Q: What does AM05 give for Co7Al (space group Fm-3m)?
A: The net magnetic moment is 1.12 μB per atom.

Q: What does DFT (r2SCAN) give for HfRh6Ge3P (space group P-6m2)?
A: The net magnetic moment is 0.00 μB per atom.

Q: What does DFT (PBEsol) give for intermetallic BaIr (space group R-3m, rhombohedral) (at a pressure of 8 GPa) (remark: doubtful)?
A: The net magnetic moment is 0.00 μB per atom.

Task: estimate the DFT (r2SCAN) result for Sc8Ag (space group I4/mmm).
Answer: net magnetic moment 0.18 μB per atom

Task: estimate the r²SCAN+U result for barium iron rhodium oxide (BaFeRhO6) (space group P312, trigonal).
Answer: net magnetic moment 0.00 μB per atom

Task: estimate the DFT (r2SCAN) result for strontium tungsten phosphide (Sr3WP4) (space group R3m, rhombohedral).
Answer: net magnetic moment 0.00 μB per atom

Q: What does r²SCAN+rVV10 give for potassium protactinium chloride (K3PaCl7) (space group Cm, monoclinic)?
A: The net magnetic moment is 0.09 μB per atom.

Task: estimate the r²SCAN+rVV10 result for Ca6P3O (space group Cmc21, orthorhombic).
Answer: net magnetic moment 0.08 μB per atom

Task: estimate the r²SCAN+D4 result for Hf2Zr2AsN4Br2 (space group R-3m, rhombohedral).
Answer: net magnetic moment 0.00 μB per atom

Task: estimate the DFT (PBEsol) result for intermetallic NiPtAuZn (space group P4/mmm, tetragonal) (ferromagnetic order).
Answer: net magnetic moment 0.07 μB per atom

Q: What does hybrid DFT (HSE06) give for chalcopyrite LiAlTe2?
A: The net magnetic moment is 0.00 μB per atom.

Task: estimate the r²SCAN+U result for gadolinium nickel oxide (GdNiO3) (space group R-3c, rhombohedral).
Answer: net magnetic moment 1.60 μB per atom
In the lab, GdNiO3 (Pnma) shows a saturation moment per atom of 1.5 μB (powder, in a saturating field, 2 K, magnetization to 14 T).

Task: estimate the rVV10 result for NdHI2 (space group P63/mmc, hexagonal).
Answer: net magnetic moment 0.75 μB per atom

Q: What does AM05 give for Ba3ScMn2O9 (space group P-3m1)?
A: The net magnetic moment is 0.00 μB per atom.

Q: What does r²SCAN+U give for iron indium oxide (FeIn2O4) (space group I41/amd, tetragonal)?
A: The net magnetic moment is 0.00 μB per atom.

Task: estimate the DFT (r2SCAN) result for intermetallic La2ScIn (space group P21/m, monoclinic).
Answer: net magnetic moment 0.00 μB per atom

Task: estimate the r²SCAN+U result for Sr2NiTaO6 (space group Fm-3m).
Answer: net magnetic moment 0.10 μB per atom

Q: What does r²SCAN+U give for SrErCuFeO5 (space group P4mm, tetragonal) (remark: 4f moments left out)?
A: The net magnetic moment is 0.00 μB per atom.

Task: estimate the DFT (r2SCAN) result for MnFe4Co5 (space group P4/m).
Answer: net magnetic moment 2.39 μB per atom

Task: estimate the DFT (PBE) result for Nb3Co4B5C2 (space group Cmcm).
Answer: net magnetic moment 0.00 μB per atom

Q: What does DFT (r2SCAN) give for potassium neptunium nitride (KNpN2) (space group C2/m, monoclinic)?
A: The net magnetic moment is 0.00 μB per atom.

Q: What does DFT (r2SCAN) give for rubidium rhenium oxide (Rb3ReO5) (space group P21, monoclinic)?
A: The net magnetic moment is 0.00 μB per atom.

Task: estimate the r²SCAN+U result for lanthanum lutetium titanium oxide (LaLuTi2O7) (space group P21, monoclinic).
Answer: net magnetic moment 0.00 μB per atom

Q: What does r²SCAN+rVV10 give for MgMn2NbO6 (space group P1)?
A: The net magnetic moment is 0.10 μB per atom.

Q: What does DFT (r2SCAN) give for PrZn3WN5 (space group Pna21) (remark: 4f moments left out)?
A: The net magnetic moment is 0.00 μB per atom.

Task: estimate the DFT (r2SCAN) result for potassium indium plutonium oxide (K2InPuO6) (space group Fm-3m, cubic).
Answer: net magnetic moment 0.00 μB per atom

Q: What does DFT (r2SCAN) give for Dy2InSe (space group P63/mmc) (remark: 4f moments left out)?
A: The net magnetic moment is 0.00 μB per atom.

Q: What does r²SCAN+rVV10 give for AgIn36Te17Se18 (space group Cm, monoclinic)?
A: The net magnetic moment is 0.00 μB per atom.

Task: estimate the DFT (r2SCAN) result for Ho3Zr2Sn3 (space group P63/mcm) (remark: 4f moments left out).
Answer: net magnetic moment 0.00 μB per atom

Task: estimate the HISS result for Be6Mn8Si6O24SeS (space group P23, cubic) (remark: not the ground state).
Answer: net magnetic moment 0.87 μB per atom

Task: estimate the DFT (r2SCAN) result for intermetallic Rh2CrAl (space group Fm-3m, cubic).
Answer: net magnetic moment 0.00 μB per atom

Task: estimate the DFT-LDA result for nickel fluoride (NiF3) (space group R-3c, rhombohedral) (cell parameters taken from PdF3).
Answer: net magnetic moment 0.26 μB per atom